Calculated properties

1. ordered ZrI₁.₅Cl₀.₅ (No. 31): r2SCAN+rVV10 (remark: or more) electron mass in the heaviest direction 50 mₑ
2. Rb₄RaAs₂ (No. 62): r2SCAN+rVV10 net magnetic moment 0.00 μB/atom
3. TlIr2O4 (P2/m): vdW-DF3-opt2 density 10.00 g/cm³, energy above competing phases 193 meV/atom, states at Fermi level 0.62 per eV per atom
4. Ta₃SI₇ (No. 8): DD-r2SCANH with spin-orbit coupling excess of the least direct gap over the band gap by DD-r2SCANH 0.02 eV
5. BiSbTeS₂ (No. 166): r2SCAN+rVV10 lowest optical vibration at Γ 16 cm⁻¹, highest vibration at Γ, with the longitudinal shift 253 cm⁻¹, mean frequency of the polar vibrations 92 cm⁻¹
6. Ga₂SiO₅ (No. 2): r2SCAN density 5.12 g/cm³, energy above competing phases 25 meV/atom, cohesive energy 5.48 eV/atom
7. TiNbSiGe (Cmm2): PET-OMAD-S (machine-learned potential) (remark: without LO-TO splitting) highest zone-center phonon frequency 388 cm-1
8. Na₂Li₄Br₃Cl₃ (No. 156): r2SCAN, of the electrons alone, at long wavelengths refractive index 1.590, birefringence 0.002
9. U₃NiRu₂Al₃ (No. 189): r2SCAN volume 18.1 Å³/atom
10. LiBeSnF₅ (No. 12): r2SCAN+rVV10 volume 11.8 Å³/atom
11. Na₂CdS₂ (No. 12): r2SCAN density 3.20 g/cm³, cohesive energy 2.83 eV/atom
12. chromic oxide (No. 167): PBEsol lattice constant a 4.847 Å, lattice constant c 13.74 Å; vs observed: a = 4.96, c = 13.59 Å (corundum)
13. wurtzite InN (P63mc), at 3 GPa: r2SCAN volume 15.3 Å³/atom; vs observed: InN (P63mc) at ambient pressure: volume 15.39 Å³/atom (diffraction)
14. KTlF₄ (No. 152): HSE06 theoretical band gap 4.51 eV
15. Ba₃SeF₄ (No. 166): r2SCANh theoretical band gap 4.07 eV
16. ScOsBe₂B₂ (No. 65), ISPIN = 1: r2SCAN volume 10.6 Å³/atom
17. ScNi (No. 221), under an applied pressure of 12 GPa: r2SCAN+rVV10 volume 14.2 Å³/atom; vs observed: ScNi (Pm-3m) at ambient pressure: volume 15.94 Å³/atom (diffraction)
18. RuPo₂ (No. 157): r2SCAN+rVV10 net magnetic moment 0.00 μB/atom
19. ZnTe (P6422): r2SCAN+rVV10 density 6.29 g/cm³, energy above competing phases 141 meV/atom, cohesive energy 2.49 eV/atom; vs observed: ZnTe (F-43m): density 5.636 g/cm³ (300 K), cohesive energy 2.28 eV per atom
20. Sb2TeI2O15 (R3c), element: Sb: r2SCAN+rVV10, harmonic root-mean-square displacement of Sb along one axis at 298 K by r2SCAN with dispersion forces 0.052 Å
21. PdSb6P (R-3m): LDA net magnetic moment 0.00 μB/atom
22. Zr2TlC (P63/mmc): r2SCAN net magnetic moment 0.00 μB/atom
23. Ni₅Sb₂ (No. 12): r2SCAN volume 13.3 Å³/atom; vs observed: Ni5Sb2 (C2): volume 13.62 Å³/atom (diffraction)
24. B32 LiGa: vdW-DF2 lowest optical phonon at the zone centre (negative if imaginary) 147.6 cm⁻¹
25. K₂Pd₃Te₄ (No. 69): r2SCAN+rVV10 mean electron effective mass 0.43 m_e
26. MoRuRhAl (No. 99): r2SCAN volume 13.9 Å³/atom
27. ordered Na₀.₅Li₀.₅Cl (No. 123): PBE+D3(BJ) energy of mixing from NaCl and LiCl in the Fm-3m structure 44.08 meV/atom
28. fluorite hafnium dioxide: HSE06 theoretical smallest direct gap 5.324 eV; vs observed: HfO2 (monoclinic, P21/c): smallest direct gap 5.61 eV (powder, 300 K, diffuse reflectance)
29. Nb2AlC MAX phase (P63/mmc), at 6 GPa: PET-OMAD-S (machine-learned potential) volume 13.9 Å³/atom
30. ordered Ba₀.₅Sr₀.₅Cu (No. 186): r2SCAN net magnetic moment 0.00 μB/atom
31. hcp hafnium metal: revPBE volume 22.9 Å³/atom; vs observed: volume 22.35 Å³/atom (diffraction)
32. TaNbGe (P3m1): PBEsol volume 17.7 Å³/atom